When KSbF6 (space group Fm-3m) is calculated with HSE06, the calculated band gap E$_{g}$ is 7.90 eV. When ordered AuAl$_{0.5}$In$_{0.5}$O$_{2}$ (space group R$\bar{3}$m, #166) (on the lattice of Au2AlGaO4) is calculated with PET-OMat-S (machine-learned potential), the Voigt–Reuss–Hill shear modulus is 41.57 GPa, the polycrystalline Young's modulus (Hill) is 117.0 GPa, the elastic constant C$_{11}$ is 274.1 GPa, the elastic constant C$_{12}$ is 132.8 GPa, the elastic constant C$_{13}$ is 155.6 GPa and the elastic constant C$_{33}$ is 533.2 GPa. When Y2AsTe (space group P63/mmc) is calculated with r²SCAN+rVV10, the R(450 nm) is 28 %, the R(550 nm) is 32 %, the R(633 nm) is 34 % and the R(650 nm) is 34 %. When Ir$_{2}$TaV$_{5}$ (space group P$\bar{4}$m2, #115) is calculated with r²SCAN, the Fermi-level density of states g(E$_{F}$) in the presence of SOC is 0.47 per eV per atom and the cohesive energy with SOC is 5.97 eV per atom. When the (100) surface of Rh3Pt7 (space group C2/m) (13.7 Å film) is calculated with r²SCAN+SOC (remark: doubtful: it includes the strain energy of another functional's geometry), the surface energy γ is 2.25 J/m^2. When CrO$_{6}$SnTa (space group P$\bar{3}$1c, #163) is calculated with r²SCAN+U shifted to the HSE06 gap, the refractive index extrapolated to infinite wavelength is 2.15, the high-frequency dielectric constant is 4.62, the refractive index n (λ = 589 nm) is 2.21, the Δn (long-wavelength limit) is 0.095, the birefringence (λ = 589 nm) is 0.095 and the ν$_{d}$ is 28. When AgAlSTe (space group Cc, #9) (at 300 K) is calculated with r²SCAN+rVV10, the median free path ℓ of the phonons that carry heat is 19 nm, the κ-weighted median phonon speed is 1.7 km/s and the median relaxation time of heat-carrying phonons is 12 ps. When a-Al$_{15.1}$Sn$_{15.1}$Zn$_{8.5}$O$_{61.3}$ is calculated with r²SCAN+rVV10 (remark: a learned potential made the glass), the mass density ρ$_{m}$ is 5.235 g/cm^3, the elastic modulus is 133.104 GPa, the average cation CN is 5.061, the average distance between bonded atoms is 1.961 Å and the formation energy per atom is -2.269 eV per atom. When CuGa$_{3}$Zn (space group P$\bar{1}$, #2) is calculated with r²SCAN, the interband ε$_{2}$ averaged over 800–2500 nm is 15. When AuCa$_{6}$Zn$_{5}$ (space group Cmmm, #65) is calculated with r²SCAN, the ε$_{2}$ at 3 eV excluding the intraband (Drude) term is 6.2 and the ε$_{2}$ at 5 eV excluding the intraband (Drude) term is 4.4. We ran HSE06+SOC on 3R-CCl$_{2}$Lu$_{2}$ and found that its S$_{undoped}$(900 K) is -610 μV K⁻¹. When Ru$_{6}$V$_{5}$Zn (space group Cmmm, #65) is calculated with r²SCAN+SOC, the spin magnetisation is 0.16 T. When Fe$_{2}$InY$_{2}$ (space group Cmmm, #65) (-1.6% biaxial strain in the (010) plane) is calculated with HSE06, the calculated band gap E$_{g}$ is 0.00 eV. When AsO$_{2}$Tl (space group Cc, #9) is calculated with HSE06, the calculated band gap E$_{g}$ is 3.17 eV. When LiTl2CeBr6 (space group P21/c) is calculated with r²SCAN+U, the μ_Ce is 1.01 μB. When Li$_{3}$Pa$_{2}$Se$_{6}$Ti (space group C2/m, #12) is calculated with r²SCAN, the largest sphere-integrated spin magnetic moment is 1.34 μB. We ran r²SCAN+rVV10 on C$_{16}$H$_{26}$Cu$_{2}$N$_{4}$O$_{12}$(010) (space group P$\bar{1}$, #2) (terminated by H over O (out of HO), 2 H, HO (out of H$_{2}$O), 4 H (out of 6 H), C, HO (out of H$_{2}$O) and H, from the bulk band edges) and found that its CBM depth below vacuum is 3.84 eV. When the germanium vacancy (V$_{Ge}$) in BaGe$_{4}$O$_{9}$ (space group P321, #150) (site 6g at 0.15 0.66 0.59) is calculated with r²SCAN with HSE06 band edges (remark: The perfect crystal gains by a distortion that a defect or a carrier set off in another calculation, so it is probably unstable at 0 K, and these numbers are for the undistorted form), the ZPL energy for electron capture by the +1 charge state is 2.98 eV, the reorganization energy for electron capture by the q = +1 defect is 1.12 eV, the emission peak energy for radiative electron capture in charge state +1 is 1.85 eV and the full width at half maximum of the emission band at room temperature for electron capture at charge +1 is 0.69 eV. We ran r²SCAN on Rb5Hf2F13 (space group C2/m) and found that its distance to the convex hull is 2 meV per atom, its cohesive energy per atom is 5.01 eV per atom, its mass per unit volume is 4.55 g/cm^3 and its energy of formation including the spin-orbit interaction is -3.616 eV per atom. We ran PET-OMATPES (a learned potential that was trained on r²SCAN), at its own relaxed structure and not DFT's on rock-salt PbSe and found that its volume is 29.5 A^3/atom. In experiments on PbSe (Fm-3m), the volume is 28.71 Å³/atom (diffraction). When NiCuAl3 (space group P3m1) is calculated with r²SCAN, the E$_{f}$ is -0.46 eV per atom. We ran r²SCAN+rVV10 on C$_{9}$H$_{14}$CuF$_{3}$O$_{3}$S (space group P$\bar{1}$, #2) and found that its elastic constant C$_{11}$ is 18.9 GPa, its elastic constant C$_{12}$ is 8.5 GPa, its elastic constant C$_{13}$ is 8.0 GPa, its elastic constant C$_{22}$ is 18.6 GPa, its elastic constant C$_{23}$ is 12.7 GPa and its elastic constant C$_{33}$ is 29.1 GPa. We ran r²SCAN on Ti4CuAlN2 (space group P-6m2) and found that its nearest-neighbour Ti–N distance is 2.07 Å, its nearest-neighbour Ti–Cu distance is 2.70 Å and its nearest-neighbour Ti–Al distance is 2.82 Å. We ran HSE06 on Bi$_{2}$LaPd (space group P4/nmm, #129) and found that its D(E) averaged from about 0.2 eV below to about 0.2 eV above E$_{F}$ is 0.481 states/eV per atom, its Voigt–Reuss–Hill shear modulus is 26.10 GPa, its polycrystalline Young's modulus (Hill) is 68.65 GPa, its elastic constant C$_{11}$ is 106.5 GPa, its elastic constant C$_{12}$ is 50.39 GPa and its elastic constant C$_{13}$ is 39.02 GPa. We ran r²SCAN on F$_{4}$Zr (space group P2$_{1}$/c, #14) (at 600 K) and found that its 50% thermal conductivity accumulation frequency at 100 nm grain size is 72 cm^-1 and its 90% thermal conductivity accumulation frequency at 100 nm grain size is 217 cm^-1. We ran r²SCAN on Ti5In2Sb (space group I4/mmm) and found that its bulk modulus B$_{0}$ is 117 GPa. We ran r²SCAN on NaLiPdO2 (space group Imm2) and found that its hole mass along the a-axis is 1.3 mₑ, its hole effective mass along c is 2.4 mₑ and its m$_{h}$* (∥ b) is 7.0 mₑ. We ran r²SCAN with HSE06 band edges on O vacancy in La2ScAlO6 (space group P21/c) (site 4e at 0.19 0.01 0.26) and found that its PL FWHM (300 K, hole capture, initial charge +1) is 0.60 eV. When Mg on Al's site in Ag2AlBS4 (space group I-4) is calculated with r²SCAN with HSE06 band edges, the (0/−1) CTL above the VBM is 0.24 eV and the (0/−1) CTL below the CBM is 2.99 eV. We ran r²SCAN+rVV10 on MnO$_{8}$Se$_{2}$ (space group C2/m, #12) (at 300 K) and found that its size of cubic forces relative to harmonic forces in per cent for classical thermal motion is 16. We ran DD-RSH-CAM on Li on Hg's site in HgCdTe2 (space group Pmn21) and found that its (0/−1) CTL above the VBM is 0.04 eV and its (0/−1) CTL below the CBM is 0.96 eV. When AgCaGe$_{2}$O$_{6}$ (space group C2/c, #15) is calculated with r²SCAN, the m$_{h}$* (∥ b) is 9.4 mₑ, the m$_{h}$ at 2° to the (100) plane normal is 12 mₑ and the m* of holes at 2° from the c-axis is 23 mₑ.